DFT results

Nb3Mn2Ag (P4/mmm) by vdW-DF2 => DOS within ~0.2 eV of EF 0.671 states/eV per atom
Fe3Al2Si (P63/mmc), (10-10) surface, 8.3 Å film by r²SCAN => nearest-neighbor distance averaged over all atoms 2.436 Å, distance between the top and bottom atomic planes of the slab 7.010 Å, shortest interatomic distance d_min 2.275 Å
Cs₂Pd₂PtSe₄ (No. 69), biaxially strained by +0.75% in the (010) plane by HSE => theoretical minimum direct band gap 2.129 eV
Br₅Cs₃I₂Sn₂ (No. 139) by r²SCAN+rVV10 => average Bader volume of Cs 42.0 Å3, average Bader volume of Sn 22.2 Å3, average Bader volume of I 60.8 Å3, average Bader volume of Br 39.9 Å3
FrCmPo₂ (No. 166) by r²SCAN+rVV10 => ΔHf -1.28 eV/atom
Al₂Ga₁₂Zn₅ (No. 12) by r²SCAN => ΔHf 0.11 eV/atom
Cl₆InKNa₂ (No. 148) by GGA-PBEsol => Hill shear modulus 8.65 GPa, VRH-averaged elastic modulus E 22.62 GPa, elastic stiffness c11 29.40 GPa, elastic stiffness c12 13.47 GPa, elastic stiffness c13 14.53 GPa
CuAl₂(110) on a VIr₃(111) substrate by r²SCAN+rVV10 => work of separation (WoS) 4.54 J m⁻², smallest cross-interface atomic separation 2.47 Å, Φ(CuAl₂) − Φ(VIr₃) -1.03 eV
(100) AlBeInTe₄ surface (No. 82), against: ZnTe by band alignment (HSE06, as a correction to r²SCAN+rVV10) => barrier height for electron injection from ZnTe (HSE06) -1.15 eV, HSE06 valence band offset (hole barrier) from ZnTe 0.58 eV, minimum band offset relative to ZnTe (HSE06) -1.15 eV
TaN(11-20) (P-62m) on a HfSiO₄(110) substrate by r²SCAN+rVV10 => smallest cross-interface atomic separation 1.73 Å
Ge₂Sb₂Sr₅ (No. 64) by r²SCAN+rVV10 => 4s orbital population per Ge atom (occupied states) 1.6, germanium 4s band centre (filled states only, valence band top at zero) -7.82 eV, 4p orbital population per Ge atom (occupied states) 3.6, germanium 4p band centre (filled states only, valence band top at zero) -1.64 eV, 5s orbital population per Sb atom (occupied states) 1.8, antimony 5s band centre (filled states only, valence band top at zero) -8.21 eV
Au₂La₄O₉ (No. 60) by r²SCAN => bulk modulus K 114 GPa
La2GeMoO8 (I-4) by r²SCAN => Kurtz–Perry effective second-harmonic generation coefficient dKP 3.16 pm/V, maximum second-order NLO coefficient d for co-polarized fundamental and SH waves 4.31 pm/V, Miller's delta 0.089 pm/V
MgZr₂ (No. 139) by r²SCAN => average Bader volume of Mg 11.6 Å3, average Bader volume of Zr 28.8 Å3
InN₂Sc (No. 160), (0001) in-plane biaxial strain of -1.5%, no out-of-plane cell relaxation by PET-MAD-S 1.6+D3(BJ) (machine-learned potential) (remark: without LO-TO splitting) => maximum zone-center phonon frequency (no LO-TO splitting) 607 cm-1
InN₃O₉ (No. 9) by r²SCAN => C46 -8.0 GPa
Br₆CuRu (No. 12) by r²SCAN+rVV10 => hole effective mass at 13° from the normal to the ab plane 5.9 m_0, hole effective mass at 13° from the a axis 6.6 m_0, hole effective mass along [010] 7.1 m_0
Cl₆Cs₃Rb₂Tl (No. 12) by r²SCAN+rVV10 => electron effective mass 0.78 m_0
Hf₅Sb₆Zr₅ (No. 38) by r²SCAN => theoretical band gap including spin-orbit coupling 0.00 eV
Ir₂NbSrTi (No. 119) by r²SCAN => average Bader charge of Sr 1.35 e, average Bader charge of Ti 1.39 e, average Bader charge of Nb 1.12 e, average Bader charge of Ir -1.93 e
Ca3Al4Si2 (C2/m) by r²SCAN => 400–700 nm absorption cross section per volume of a sphere in water in the small-particle limit 12 μm²/μm³, 700–1350 nm absorption cross section per volume of a sphere in water in the small-particle limit 6.3 μm²/μm³
AgNiZn₄ (No. 12) by r²SCAN => bulk modulus K 116 GPa
Nb₂O₈SrTh (No. 82) by r²SCAN => me* in the ab plane 3.3 m_0, me*[001] 11 m_0
amorphous As₁₄Se₈₆ by r²SCAN+rVV10 (remark: a learned potential made the glass; this method failed its lab check; its conductivities tend to be low) => Allen–Feldman thermal conductivity κAF at T = 600 K 0.135 W/(m·K)
Sr2Pt3Sn (R-3m) by r²SCAN => mean atomic volume 21.4 Å³ per atom
orthorhombic BaF₂ by r²SCAN => rms vibrational amplitude of Ba in the a direction at 298 K 0.098 Å, u_rms(Ba) along b at 298 K 0.101 Å, u_rms of Ba along c at 298 K 0.096 Å, rms vibrational amplitude of F in the a direction at 298 K 0.126 Å, u_rms(F) along b at 298 K 0.129 Å, u_rms of F along c at 298 K 0.123 Å
junction between In₀.₉₃₇₅Al₀.₀₆₂₅As₀.₉₃₇₅Sb₀.₀₆₂₅ and In₀.₆₈₇₅Al₀.₃₁₂₅As₀.₇₅Sb₀.₂₅ (substrate: GaSb(001)) by HSE06 + spin-orbit coupling => Ec(In₀.₆₈₇₅Al₀.₃₁₂₅As₀.₇₅Sb₀.₂₅) - Ec(In₀.₉₃₇₅Al₀.₀₆₂₅As₀.₉₃₇₅Sb₀.₀₆₂₅) 0.372 eV, Ev(In₀.₉₃₇₅Al₀.₀₆₂₅As₀.₉₃₇₅Sb₀.₀₆₂₅) - Ev(In₀.₆₈₇₅Al₀.₃₁₂₅As₀.₇₅Sb₀.₂₅) -0.0653 eV, theoretical band gap of In₀.₉₃₇₅Al₀.₀₆₂₅As₀.₉₃₇₅Sb₀.₀₆₂₅ 0.298 eV, theoretical band gap of In₀.₆₈₇₅Al₀.₃₁₂₅As₀.₇₅Sb₀.₂₅ 0.605 eV
RuSi (No. 62) by r²SCAN-L => theoretical band gap 0.00 eV [experimental value: RuSi (P213): band gap = 0.31 eV (activated resistivity)]
Ca₆NOSn₂ (No. 225) by r²SCAN => intrinsic resistivity at 300 K 36.0 μΩ·cm
BaInNaTe₂ (No. 156) by at 0 K, r²SCAN+rVV10 => largest linear electro-optic coefficient at constant strain 10.69 pm/V, highest clamped EO figure of merit n³r 168.9 pm/V, best-direction ratio of clamped n³r to the dielectric constant along the field 14.73 pm/V
Hf₃PdSb₂Zr₃ (No. 189), (0001) in-plane biaxial strain of +4.5%, no out-of-plane cell relaxation by r²SCAN => nearest-neighbor distance averaged over all atoms 2.923 Å, smallest first-neighbour distance of zirconium 3.084 Å, longest Zr bond length in the first coordination shell 3.687 Å
MnGa2S4 (I-4) by HSE => theoretical band gap 3.26 eV [experimental value: band gap = 3.75 eV (single crystal, along c, spectroscopic ellipsometry)]